DFT results

When Fr2PtI6 in Fm-3m is calculated with r2SCAN+rVV10 shifted to the HSE06 gap, the α_dir(589 nm) is 9.7 per μm and the ideal solar cell efficiency for a 0.5 μm thick absorber with direct absorption only is 15.4 %.
We ran DFT (r2SCAN) on Ti₂FeCoSb₂ in P4̄m2, tetragonal and found that its Ti-site μ_spin magnitude (incl. SOC) is 0.46 μB and its Fe-site μ_spin magnitude (incl. SOC) is 1.84 μB.
We ran r2SCAN+U+rVV10 on CuNiI₄ in C2, monoclinic and found that its dNN(Cu–I) is 2.56 Å and its dNN(Ni–I) is 2.57 Å.
When Cs₄La₃PaS₈ in R3̄m, rhombohedral is calculated with r2SCAN+rVV10, the computed band gap with SOC is 0.00 eV.
We ran r2SCAN+U on Ca₆YMn(BO₃)₆ in P1̄, triclinic and found that its G is 39 GPa and its Young's modulus E is 97 GPa.
When lithium gallosilicate bromide sodalite (Li₄Ga₃Si₃O₁₂Br) is calculated with DFT (r2SCAN), the maximum longitudinal piezoelectric stress coefficient is 0.20 C/m2, the maximum longitudinal piezoelectric strain coefficient is 2.5 pC/N, the maximum piezoelectric strain constant in shear is 4.3 pC/N, the magnitude of the hydrostatic piezoelectric coefficient dh is 0.0 pC/N, the effective g33 along the optimum direction is 51.3 mV m/N and the largest electromechanical coupling k_t² is 0.7 %.
We ran r2SCAN+rVV10 with HSE06 band edges on a Ce-for-In substitution (CeIn) in InAl₃Sb₄ in P4̄3m, cubic (at the chemical potential limit most favorable to the defect) and found that its defect formation energy ΔHD,q (q = +2, EF = EV) is 2.89 eV, its defect formation energy ΔHD,q (q = +1, EF = EV) is 2.52 eV, its defect formation energy ΔHD,q (q = 0, EF = EV) is 2.55 eV, its defect formation energy ΔHD,q (q = -2, EF = EV) is 5.58 eV and its defect formation energy ΔHD,q (q = -3, EF = EV) is 7.98 eV.
When monoclinic double perovskite Sr₂CaMoO₆ is calculated with hybrid DFT (HSE06), the computed smallest direct band-gap energy Eg,dir is 3.83 eV and the computed band gap with SOC is 3.78 eV. When it is measured, the optical gap is 2.7 eV (at room temperature, from the onset of optical absorption) and the band gap is 2.7 eV (powder, diffuse reflectance).
We ran DFT (r2SCAN) on YAl₃Ge₃ in R3̄, rhombohedral and found that its formation energy is -0.4 eV per atom.
We ran DFT (r2SCAN) on GdCo₄B₄ in P4₂/nmc, tetragonal and found that its ρλ along the worst axis is 24.4 ×10⁻¹⁶ Ω m² and its spin polarization of the current is 52 %.
We ran DFT (r2SCAN) on a (0001) slab of SrZnGe in P6̄m2, hexagonal and found that its work function φ is 1.6 eV.
We ran DFT (PBEsol) on GaAl₂BAs₄ in Imm2, orthorhombic and found that its density of states N(E) averaged over approximately EF ± 0.2 eV is 0.419 states/eV per atom.
We ran r2SCAN+D3(BJ) on a neutral vacancy on the vanadium sublattice (v_V) in scandium orthovanadate in P2/c, monoclinic (48-atom supercell) and found that its net spin magnetic moment per cell is 5 μB and its largest single-site spin moment (m_max) is 1.295 μB.
When MgNiP in I4/mmm, tetragonal is calculated with DFT (PBEsol), the formation energy is -0.6 eV per atom.
We ran r2SCAN+D3(BJ) on elemental sulfur in P2₁/c, monoclinic (ε_biax = -3.6% in the (100) plane, all other strains zero) and found that its average in-plane normal stress (+ tensile, − compressive) is -1.344 GPa.
We ran DFT (r2SCAN) on ZrPdPt4 in Cmcm and found that its electric field gradient Vzz at Zr is 2.24 ×10²¹ V/m², its ηQ(Zr) is 0.07, its magnitude of the Zr quadrupole coupling constant is 9.54 MHz, its max. NQR freq. (Zr) is 2.86 MHz and its electric field gradient Vzz at Pd is -5.28 ×10²¹ V/m².